GaSiO<sub>3</sub> (P-31m), temperature: 300
functional: DFT-HSE06
lattice thermal conductivity along c at 300 K by the Boltzmann equation in HSE06: 30.78 W/(m K)

PtTeSe (P-3m1), random alloy
functional: r2SCAN+rVV10
mean nearest neighbour distances (Pt–Te): 2.67 Å
mean nearest neighbour distances (Pt–Se): 2.55 Å

RbKLaYO<sub>4</sub> (P2/m)
functional: DFT (LDA)
mean electronic relative permittivity: 3.796
long-wavelength refractive index (mean over directions): 1.948

hcp Zn (P63/mmc)
functional: AM05
isotropic shear modulus: 47.5 GPa
isotropic Young's modulus: 119 GPa
isotropic Poisson's ratio: 0.258
elastic constant C11: 209 GPa
elastic constant C12: 54.1 GPa
lab value: shear modulus = 42 GPa (rolled), Young's modulus = 97 GPa (hcp, polycrystal), Poisson's ratio = 0.249 (isotropic), C11 = 161 GPa (hcp, single crystal, 298 K), C12 = 34.2 GPa (hcp)

E-phase TiNiSi
functional: DFT-r2SCAN
rms displacement along one axis at 298 K (Ti): 0.062 Å
rms displacement along one axis at 298 K (Ni): 0.063 Å
rms displacement along one axis at 298 K (Si): 0.063 Å

Ag2CuSbS4 (I-42m)
functional: DFT-r2SCAN
thermal expansion at 300 K (a): 8.6 ppm/K
thermal expansion at 300 K (b): 8.6 ppm/K
thermal expansion at 300 K (c): 7.0 ppm/K

NbNi<sub>3</sub> (Pm-3m)
functional: DFT-HSE06
net magnetic moment: 0.3 μB/atom

SrNiS<sub>2</sub>O (Cmcm)
functional: DFT-r2SCAN
density of states within about 0.2 eV of the Fermi level: 0.451 states/eV per atom

CoNi<sub>2</sub>CuSn<sub>4</sub> (P3m1)
functional: PET-OMat-S (machine-learned potential)
volume: 18 Å³/atom

DyNiGe2 (Cmcm), (111) surface, no spin
functional: DFT-r2SCAN
work function: 4.2 eV

Ti<sub>6</sub>In<sub>2</sub>Ge (P-62m)
functional: DFT-r2SCAN
mean Bader charge (Ti): 0.88 e
mean Bader charge (In): -1.55 e
mean Bader charge (Ge): -2.19 e

CaMo<sub>13</sub>P<sub>9</sub> (P-6m2)
functional: DFT-r2SCAN
resistivity times mean free path along worst axis: 35.5 ×10⁻¹⁶ Ω m²

Na<sub>3</sub>Ta<sub>2</sub>NbN<sub>6</sub> (C2/m)
functional: DFT-r2SCAN
energy above hull: 5 meV/atom
cohesive energy: 5.60 eV/atom
density: 7.07 g/cm³
formation energy with spin-orbit coupling: -1.070 eV/atom

ZnInGaTe2S2 (C2)
functional: r2SCAN+rVV10
quadrupole coupling size (In): 79.7 MHz
highest NQR line (In): 13.3 MHz
field gradient Vzz (Ga): 1.17 ×10²¹ V/m²
field gradient's asymmetry (Ga): 0.30
quadrupole coupling size (Ga): 4.85 MHz
highest NQR line (Ga): 2.46 MHz

Y<sub>2</sub>CoNiSi<sub>4</sub> (Amm2)
functional: DFT-r2SCAN
permittivity at 633 nm (ε1): 5.8
permittivity at 633 nm (ε2): 15

MnFe<sub>4</sub>Ni<sub>3</sub> (C2)
functional: PBEsol+DMFT
largest lasting moment of a d shell in the paramagnet: 3.169 μB
largest instantaneous moment of a d shell: 3.438 μB

Cs2HgCl4 (Pnma)
functional: DFT-PBEsol
lattice constant a: 9.764 Å
lattice constant b: 7.468 Å
lattice constant c: 13.658 Å
lab value: a = 9.82, b = 7.607, c = 13.422 Å (orthorhombic, 300 K, powder XRD, on the paper's own axes)

LaRu<sub>2</sub>SiP (I4mm)
functional: DFT-r2SCAN
density: 7.614 g/cm³
mean distance to the nearest neighbour: 2.526 Å
lattice constant a: 4.149 Å
lattice constant c: 10.14 Å
mean distance from the La site to its 22 nearest neighbours: 3.462 Å

Na<sub>6</sub>OTe<sub>2</sub> (P-3m1)
functional: DFT-r2SCAN
lattice thermal conductivity along a at 300 K by the Boltzmann equation in r2SCAN: 0.93 W/(m K)
lattice thermal conductivity along b at 300 K by the Boltzmann equation in r2SCAN: 0.93 W/(m K)
lattice thermal conductivity along c at 300 K by the Boltzmann equation in r2SCAN: 1.18 W/(m K)
free path beyond which half of the heat is carried at 300 K by the Boltzmann equation in r2SCAN: 6.6 nm
mean lattice thermal conductivity with one isotope of each element at 300 K by the Boltzmann equation in r2SCAN: 1.01 W/(m K)
share of the heat-carrying phonons' scattering that is by four-phonon collisions at 300 K by the Boltzmann equation in r2SCAN: 20.2 %

Mg<sub>3</sub>ZnGa<sub>3</sub> (C2/m)
functional: DFT-r2SCAN
permittivity at 633 nm (ε1): 0.68
permittivity at 633 nm (ε2): 33

Pd(111) (Fm-3m)/MgI<sub>2</sub>(0001) (P-3m1) interface
functional: r2SCAN+rVV10
shortest distance across: 2.73 Å
interface dipole: 1.42 eV

MgSiAsP (Cc), C on the P site, growth conditions giving the lowest defect formation energy
functional: r2SCAN with HSE06 band edges
formation energy with Fermi level at valence band top (charge +1): 3.76 eV
formation energy with Fermi level at valence band top (charge 0): 2.98 eV
formation energy with Fermi level at valence band top (charge -1): 3.03 eV

Sc<sub>2</sub>MgRh<sub>5</sub>B<sub>2</sub> (P4/mbm)
functional: DFT-r2SCAN
elastic constant (C11): 288 GPa
elastic constant (C12): 122 GPa
elastic constant (C13): 128 GPa
elastic constant (C33): 293 GPa
elastic constant (C44): 88.2 GPa
elastic constant (C66): 103 GPa

CaRh<sub>6</sub>Sn<sub>6</sub> (Immm)
functional: DFT-r2SCAN
shear modulus: 80.0 GPa
Young's modulus: 203 GPa
Poisson ratio: 0.27
density: 9.52 g/cm³
hydrostatic bulk modulus: 145 GPa
universal anisotropy index: 0.26

Rb2KNpF8 (I-4m2)
functional: r2SCAN+U
field gradient Vzz (K): -0.78 ×10²¹ V/m²
field gradient's asymmetry (K): 0.10
quadrupole coupling size (K): 1.14 MHz
highest NQR line (K): 0.570 MHz
field gradient Vzz (F): 7.08 ×10²¹ V/m²
field gradient's asymmetry (F): 0.23

BaTi<sub>2</sub>O<sub>5</sub>(10-1) (C2)/Ge(110) (Fd-3m)
functional: r2SCAN+rVV10 with HSE06 band edges
valence offset (film less substrate): -3.17 eV
conduction offset (film less substrate): -0.27 eV

RbAgF<sub>3</sub> (I4/mcm)
functional: r2SCAN + spin-orbit coupling
remark: The undoped crystal's own electrons and holes change the coefficient by 10 μV/K or more up to 10²¹ per cm³ at 300 K, up to 10²¹ at 600 K and up to 10²¹ at 900 K, and the second set's often at heavier doping and lower temperature too. Those values, of which some even have their sign reversed, hang on the overlap, and on giving electrons and holes the same relaxation time. r2SCAN can close a real gap. HSE06 gives these bands no gap
undoped conductivity over relaxation time (300 K): 130 ×10¹⁸ per Ω m s
undoped conductivity over relaxation time (600 K): 130 ×10¹⁸ per Ω m s
undoped conductivity over relaxation time (900 K): 130 ×10¹⁸ per Ω m s

(110)-oriented ScZrRuFe surface (F-43m), thickness t = 11.1 Å
functional: HSE03
net magnetic moment: 0.5 μB/atom

CaH2P2O7 (C2/c), H vacancy, in the growth that favours it most
functional: r2SCAN with HSE06 band edges
remark: further charges may be stable
formation energy with Fermi level in mid gap: -0.09 eV

Zr<sub>7</sub>Ir<sub>3</sub> (P6<sub>3</sub>mc)
functional: DFT-r2SCAN
permittivity at 633 nm (ε1): -3.3
permittivity at 633 nm (ε2): 24

RuTeS (Pbca)
functional: r2SCAN+rVV10
shear modulus: 95 GPa
Young's modulus: 233 GPa

V4Mo3Ru2 (P-3m1), at 8 GPa
functional: DFT-r2SCAN
calculated band gap: 0.0 eV